Simulation summary

Within DFT-r2SCAN, amorphous Ni80Al14P6 (remark: a learned potential made the glass) is found to have a mass density of 7.903 g/cm3, a mean coordination number ⟨r⟩ of 12.163, an average nearest-neighbor bond length of 2.489 Å and a formation energy per atom of -0.199 eV per atom. Within DFT-r2SCAN, Cu₅₈Mo₄₂ metallic glass (remark: a learned potential made the glass; the alloy has partly unmixed; some cells are partly ordered) is found to have a mass density of 9.41 g/cm3. Li2CoMn7Fe2W4O24 [P1] was studied in r2SCAN+U, where its ρ equals 6.35 g/cm3. a-(La₂O₃)₀.₂₄₂(TiO₂)₀.₄₆(SiO₂)₀.₂₉₈ was studied in r2SCAN+rVV10 (remark: a learned potential made the glass), where its mass density equals 4.67 g/cm3. Within DFT-r2SCAN, Nb₂HgZn₂Al₂Si₂ [P2₁/m] is found to have a ρ of 7.07 g/cm3, a ΔE vs. competing phases of 72 meV per atom, a cohesive energy of 3.93 eV per atom and a Fermi-level density of states of 0.24 per eV per atom. Within r2SCAN+rVV10, amorphous Si78Ca22 oxynitride with 65% N (remark: a learned potential made the glass) is found to have a mass density of 2.881 g/cm3, an E-modulus of 139.988 GPa, a cation coordination number (mean) of 4.436, an average nearest-neighbor bond length of 1.946 Å and a formation energy per atom of -1.803 eV per atom. Bi₂Se₂S [P3̄m1] was studied in DFT-r2SCAN, where its ρ equals 6.83 g/cm3, its ΔE vs. competing phases equals -2 meV per atom and its cohesive energy equals 2.95 eV per atom. Ti₅Ni₆Al [Immm] was studied in DFT-r2SCAN, where its ρ equals 6.539 g/cm3, its mean nearest-neighbour (NN) spacing equals 2.489 Å, its cell parameter a equals 4.155 Å, its unit-cell parameter b equals 5.792 Å, its lattice parameter c equals 13.05 Å and its avg. 1NN shell distance (Ni site) equals 2.726 Å. Within r2SCAN+U, Ni6Fe2O9 [P-31m] is found to have a ρ of 6.15 g/cm3 and a ΔE vs. competing phases of 48 meV per atom. MoCo₂NiAl₂ [I4mm] was studied in DFT-PBEsol, where its ρ equals 7.660 g/cm3, its mean nearest-neighbour (NN) spacing equals 2.459 Å, its cell parameter a equals 3.854 Å, its lattice parameter c equals 19.06 Å, its mean bond length at the Ni site for 13-fold coordination equals 2.605 Å and its mean bond length at the Co site for 13-fold coordination equals 2.610 Å. CaTe₂O₅ [P2₁/c] was studied in DFT-r2SCAN, where its ρ equals 4.56 g/cm3, its ΔE vs. competing phases equals -15 meV per atom and its cohesive energy equals 4.36 eV per atom. Within DFT-r2SCAN, Ba₃Ti₁₄N₂₁ [P3] is found to have a ρ of 4.64 g/cm3, a ΔE vs. competing phases of 32 meV per atom, a cohesive energy of 6.13 eV per atom and a Fermi-level density of states of 0.25 per eV per atom. Within r2SCAN+U+rVV10, Fe3Sb2O4Br4 [Cmce] is found to have a ρ of 4.68 g/cm3 and a ΔE vs. competing phases of -2 meV per atom. Within DFT-r2SCAN, ScMg₅ [P4/mmm] is found to have a ρ of 2.02 g/cm3. LaCuOS [P4/nmm] was studied in DFT-r2SCAN, where its ρ equals 6.155 g/cm3, its mean nearest-neighbour (NN) spacing equals 2.382 Å, its cell parameter a equals 3.980 Å, its lattice parameter c equals 8.534 Å and its average of the 4 shortest interatomic distances from the S site equals 2.405 Å. In experiments on it, the density is 6.14 g/cm³ (measured density) and a = 3.996, c = 8.517 Å (powder, X-ray diffraction). Within DFT-r2SCAN, Hf₂TiN₂ [C2/m] is found to have a ρ of 11.04 g/cm3, a ΔE vs. competing phases of 28 meV per atom, a cohesive energy of 7.01 eV per atom and a Fermi-level density of states of 0.37 per eV per atom. LiBa₂LaBe₂(CO₃)₆ [C2] was studied in DFT-r2SCAN, where its ρ equals 3.66 g/cm3, its ΔE vs. competing phases equals 49 meV per atom and its cohesive energy equals 6.04 eV per atom. Within r2SCAN+rVV10, Sr₃Zr₂O₇ [Ccce] is found to have a ρ of 5.27 g/cm3, a ΔE vs. competing phases of 18 meV per atom and a cohesive energy of 6.68 eV per atom. Rh₃Cu [R3̄m] was studied in DFT-r2SCAN, where its ρ equals 11.64 g/cm3, its ΔE vs. competing phases equals 33 meV per atom, its cohesive energy equals 5.02 eV per atom and its Fermi-level density of states equals 1.08 per eV per atom. In₂MoO₅ [C2/c] was studied in DFT-r2SCAN, where its ρ equals 6.65 g/cm3, its ΔE vs. competing phases equals 124 meV per atom and its cohesive energy equals 4.90 eV per atom. a-(SnO₂)₀.₈₈₃(Ga₂O₃)₀.₁₁₇ was studied in r2SCAN+rVV10 (remark: a learned potential made the glass), where its mass density equals 6.44 g/cm3. Within DFT-r2SCAN, Ti₃W₃C₄ [P3m1] is found to have a ρ of 10.09 g/cm3, a mean nearest-neighbour (NN) spacing of 2.099 Å, a cell parameter a of 3.076 Å, a lattice parameter c of 14.92 Å and an avg. 1NN shell distance (W site) of 2.175 Å. Within r2SCAN+rVV10, NbTe5 [Cmcm] is found to have a ρ of 6.27 g/cm3. Within r2SCAN+rVV10, a-As₂₉Sb₃₃S₃₈ (remark: a learned potential made the glass) is found to have a mass density of 4.44 g/cm3.